DFT results

Formula & Space group & System & Method & Theoretical band gap [eV] & measured \\
\hline
CsNaSe & #129 & - & DFT-HSE06 & 3.1 & - \\
MgCdTe2 & R3m & - & HSE06@PBE & 1.9 & - \\
antimony(III) iodide & #14 & - & r2SCAN+D4 & 2.5 & SbI3 (R-3): band gap = 2.1 eV (single crystal, 295 K, optical absorption) \\
dimagnesium silicate & #164 & +2% uniaxial strain along [0001], other dimensions held & HSE06@PBE & 6.4 & unstrained Mg2SiO4 (forsterite, Pnma): band gap = 8.7 eV (300 K, normal-incidence specular reflectance) \\
Cs2PtI4 & P42/mnm & - & r2SCAN+rVV10 & 1.5 & - \\
zinc-blende ZnS & - & +4.5% shear strain between [001] and [110] & HSE06@PBE & 3.3 & unstrained ZnS (β, F-43m): band gap = 3.6 eV (0 K) \\
ScSbO3 & R-3 & - & GW (G₀W₀@PBE) & 3.8 & - \\
ScCuSn & #186 & - & DFT-r2SCAN & 0.0 & - \\